{"compound": "LaVGe", "space_group": "P4/nmm", "method": "r²SCAN", "calculated energy band gap [eV]": 0.00}
{"compound": "Cs2PdBiAs", "space_group": "Ama2", "method": "HSE06", "calculated energy band gap [eV]": 1.33}
{"compound": "Co2ZrGe", "space_group": "Fm-3m", "method": "r²SCAN", "calculated energy band gap [eV]": 0.00}
{"compound": "halite (NaCl)", "method": "HSE06@PBE", "calculated energy band gap [eV]": 6.46, "measured": "band gap 8.5 eV (rock-salt, approximate)"}
{"compound": "MgZnSSe", "space_group": "P3m1", "system": "at 1.5 GPa", "method": "MS2", "calculated energy band gap [eV]": 2.29}
{"compound": "UHf2ZrN4", "space_group": "R-3m", "method": "r²SCAN", "calculated energy band gap [eV]": 0.00}
{"compound": "LuSbO4", "space_group": "P2/c", "method": "r2SCANh", "calculated energy band gap [eV]": 4.26}
{"compound": "HgZnCr2O8", "space_group": "C2/m", "method": "G0W0 with spin-orbit coupling", "calculated energy band gap [eV]": 3.28}
{"compound": "K2TiBr6", "space_group": "Fm-3m", "method": "PBE", "calculated energy band gap [eV]": 1.46}
{"compound": "NaYS2", "space_group": "R-3m", "system": "at 2 GPa", "method": "SCAN", "calculated energy band gap [eV]": 2.63, "measured": "NaYS2 (R-3m): optical gap 4.01 eV (at room temperature, from photoluminescence excitation spectra, on an Eu-doped single crystal)"}
{"compound": "BaTh3P4", "space_group": "Pm-3m", "method": "PBEsol", "calculated energy band gap [eV]": 0.00}
{"compound": "RbBF4", "space_group": "P4/nbm", "method": "HSE06", "calculated energy band gap [eV]": 9.72}
{"compound": "B2 AuZn", "system": "+0.5% uniaxial strain along [111]", "method": "PBE+D3", "calculated energy band gap [eV]": 0.00, "measured": "unstrained AuZn (CsCl type, Pm-3m): band gap 0 eV (a metal, no gap)"}
{"compound": "NO2ClF2", "space_group": "P1", "method": "HSE06", "calculated energy band gap [eV]": 4.22}
{"compound": "Rb2NiPdF6", "space_group": "P4/mmm", "method": "r2SCAN+U", "calculated energy band gap [eV]": 1.83}
{"compound": "GdBiHfO2", "space_group": "Cmcm", "method": "r²SCAN", "calculated energy band gap [eV]": 0.00}
{"compound": "K2SnO2F2", "space_group": "I4/mmm", "method": "an optimally tuned hybrid with spin-orbit coupling", "calculated energy band gap [eV]": 4.51}
{"compound": "In2AlP3", "space_group": "I-4m2", "method": "PBE+D3(BJ)", "calculated energy band gap [eV]": 1.31}
{"compound": "UPdAs2", "space_group": "P4/nmm", "method": "r²SCAN", "calculated energy band gap [eV]": 0.00}
{"compound": "rutile GeO2", "system": "-3.6% biaxial strain in the (001) plane", "method": "GW (G₀W₀@PBE)", "calculated energy band gap [eV]": 4.17, "measured": "unstrained GeO2 (rutile, P42/mnm): band gap 4.68 eV (10 K, optical absorption)"}
{"compound": "Mg2ZnN2", "space_group": "C2/c", "method": "HSE06", "calculated energy band gap [eV]": 2.14}
{"compound": "LaCu2", "space_group": "P6/mmm", "system": "at 5 GPa", "method": "PBEsol", "calculated energy band gap [eV]": 0.00}
{"compound": "D022 TaAl3", "method": "PBE", "calculated energy band gap [eV]": 0.00, "measured": "band gap 0 eV (metallic, no gap)"}
{"compound": "Li2ClBr", "space_group": "P3m1", "method": "HSE06", "calculated energy band gap [eV]": 6.39}